crystal & space group & system & theory & remark & result & experimental value \\
\hline
PdAuF5 & P-1 & - & r2SCAN & - & elastic stiffness constant C$_{45}$ -15.5 GPa; elastic stiffness constant C$_{46}$ -1.3 GPa; elastic stiffness constant C$_{56}$ 4.5 GPa & - \\
cubic sodium lithium magnesium silicide NaLiMgSi & F$\bar{4}$3m, #216 & - & HSE06 & - & calculated band gap 0.41 eV & - \\
1T-S$_{2}$Ta & - & +3.6% uniaxial deformation along [11$\bar{2}$0], cell otherwise fixed & HSE06+D3(BJ) & without LO-TO splitting & highest Γ-point phonon frequency 392 cm^-1 & unstrained S2Ta (2H, P63/mmc): highest zone-centre phonon 400 cm⁻¹ (Raman spectroscopy) \\
hexagonal ordered W$_{0.5}$Mo$_{0.5}$Se$_{2}$ & P$\bar{6}$m2, #187 & $\mathrm{F_{Se}}$, 2g (0, 0, 0.37) & r²SCAN+rVV10 with HSE06 band edges & - & emission FWHM at 300 K for electron capture in charge state +1 0.30 eV & - \\
orthorhombic strontium yttrium selenide SrY$_{3}$Se$_{4}$ & Cmmm, #65 & - & r²SCAN+rVV10 & - & λ at the reflectance dip 460 nm; reflectivity at the bottom of the spectral dip 5 % & - \\
Y4CuS3 & Cmmm & - & r2SCAN & - & Y 4d partial density of states at the Fermi level per eV per Y atom 0.95; Cu 3d partial density of states at the Fermi level per eV per Cu atom 0.086; S 3p partial density of states at the Fermi level per eV per S atom 0.11 & - \\
rhombohedral Se$_{8}$Sn$_{3}$Te & R$\bar{3}$m, #166 & for T = 300 K & r²SCAN+rVV10 & - & force from third-order IFCs as % of that from second-order IFCs at classical thermal displacements 18; four-phonon percentage of the total scattering rate of heat-carrying phonons 5; tunnelling contribution as a percentage of thermal conductivity 6 & - \\
cubic La-Ir compound LaIr$_{2}$ & Fd$\bar{3}$m, #227 & - & PBE & - & enthalpy of formation -0.71 eV/atom & - \\
monoclinic Ba$_{4}$Bi$_{3}$O$_{12}$Sb & C2/m, #12 & - & r2SCAN & - & band gap pressure coefficient 11.3 meV/GPa; calculated change in band gap per unit volumetric strain -1.40 eV; inverse volume compressibility 124 GPa & - \\
NaCl-type AgF & - & conduction electrons & r²SCAN + spin-orbit coupling & The undoped crystal's own electrons and holes change the coefficient by 10 μV/K or more up to 10²⁰ per cm³ at 300 K, up to 10²⁰ at 600 K and up to 10²⁰ at 900 K, and the second set's often at heavier doping and lower temperature too. Those values, of which some even have their sign reversed, hang on the overlap, and on giving electrons and holes the same relaxation time. r2SCAN can close a real gap. HSE06 gives these bands a gap of 1.31 eV & Seebeck coefficient α for a doping density of 1e+18/cm³ at 600 K 21 μV K⁻¹; Seebeck coefficient α for a doping density of 1e+19/cm³ at 600 K 17 μV K⁻¹; Seebeck coefficient α for a doping density of 1e+20/cm³ at 600 K -16 μV K⁻¹ & - \\
orthorhombic Sr-Pt-Cu compound SrPtCu & Imma, #74 & - & r2SCAN & - & elastic stiffness constant C$_{11}$ 138 GPa; elastic stiffness constant C$_{12}$ 58.9 GPa; elastic stiffness constant C$_{13}$ 80.3 GPa; elastic stiffness constant C$_{22}$ 172 GPa; elastic stiffness constant C$_{23}$ 65.7 GPa; elastic stiffness constant C$_{33}$ 136 GPa & - \\
Ta3W3Au2 & R32 & 1 + 1 superlattice & HISS & - & calculated band gap 0.00 eV & - \\
rhombohedral erbium rhodium silicide Er$_{2}$Rh$_{3}$Si & R$\bar{3}$m, #166 & (0001) face, Si termination above Er & r2SCAN & - & work function Φ 3.53 eV & - \\
orthorhombic ordered Rb$_{0.5}$Li$_{0.5}$AgCl$_{2}$ & I222, #23 & - & HSE06 & - & calculated direct band gap 4.00 eV; calculated E$_{g}$ (with SOC) 2.90 eV & - \\
hcp Al & P6$_{3}$/mmc, #194 & - & vdW-DF2 & - & lowest zone-center optical phonon frequency (negative if imaginary) 118.3 cm^-1 & - \\
monoclinic Sr-Ag-Au-Ga compound Sr$_{2}$AgAu$_{6}$Ga & C2/m, #12 & - & r2SCAN & - & reflectivity (450 nm) 59 %; reflectivity (550 nm) 63 %; reflectivity (633 nm) 63 %; reflectivity (650 nm) 63 % & - \\
cubic O$_{3}$Y$_{2}$ & - & $\mathrm{N_{O}}$-$\mathrm{N_{O}}$ & r2SCAN & - & E$_{bind}$ (positive if bound) for $\mathrm{N_{O}}^{•}$ + $\mathrm{N_{O}}^{••}$ → ($\mathrm{N_{O}}$–$\mathrm{N_{O}}$)$^{•••}$ 4.26 eV; E$_{bind}$ (positive if bound) for $\mathrm{N_{O}}^{×}$ + $\mathrm{N_{O}}^{••}$ → ($\mathrm{N_{O}}$–$\mathrm{N_{O}}$)$^{••}$ 4.02 eV; E$_{bind}$ (positive if bound) for $\mathrm{N_{O}}^{×}$ + $\mathrm{N_{O}}^{•}$ → ($\mathrm{N_{O}}$–$\mathrm{N_{O}}$)$^{•}$ 3.01 eV; E$_{bind}$ (positive if bound) for $\mathrm{N_{O}}$′ + $\mathrm{N_{O}}$′ → ($\mathrm{N_{O}}$–$\mathrm{N_{O}}$)′′ -0.29 eV & - \\
Mn2Fe5AlB2 & P4/mbm & - & r2SCAN & - & saturation magnetisation μ_0M_s 0.34 T; spin polarization of the density of states at the Fermi level 99 % & - \\
Li4 O6 Rh1 Ti1 & C2 & - & HSE06 & - & highest Rh on-site moment magnitude within atom-centered spheres 0.58 Bohr magnetons & - \\
tetragonal Fe-Ni-Zn compound FeNi$_{6}$Zn & P4/mmm, #123 & - & r2SCAN & - & saturation magnetisation μ_0M_s 0.87 T; spin polarization of the density of states at the Fermi level -32 % & - \\
AuF & P21/m & - & r²SCAN + spin-orbit coupling & The undoped crystal's own electrons and holes change the coefficient by 10 μV/K or more up to 10²⁰ per cm³ at 300 K, up to 10²⁰ at 600 K and up to 10²⁰ at 900 K, and the second set's often at heavier doping and lower temperature too. Those values hang on the overlap, and on giving electrons and holes the same relaxation time. r2SCAN can close a real gap. HSE06 gives these bands a gap of 0.23 eV & smallest eigenvalue of the σ/τ tensor at zero doping and 300 K 2.2 ×10¹⁸ per Ω m s; smallest eigenvalue of the σ/τ tensor at zero doping and 600 K 3.2 ×10¹⁸ per Ω m s; smallest eigenvalue of the σ/τ tensor at zero doping and 900 K 4.1 ×10¹⁸ per Ω m s & - \\
tetragonal B$_{2}$NP & P$\bar{4}$m2, #115 & ε$_{biax}$ = +2.4% in the (110) plane & HSEsol & - & calculated lowest direct bandgap 2.055 eV & - \\
monoclinic Hf-Al-Sn compound Hf$_{5}$AlSn$_{2}$ & C2/c, #15 & neutral $\mathrm{V_{Sn}}$, 32-atom supercell & HSE06 & - & D(E) averaged from about 0.4 eV below to about 0.4 eV above E$_{F}$ 0.659 states/eV per atom & - \\
wolframite-type GaNbO$_{4}$ & - & Ga–Nb antisite pair, charge: 0 & r2SCAN & - & total energy change on exchanging the positions of two nearby atoms 0.87 eV & - \\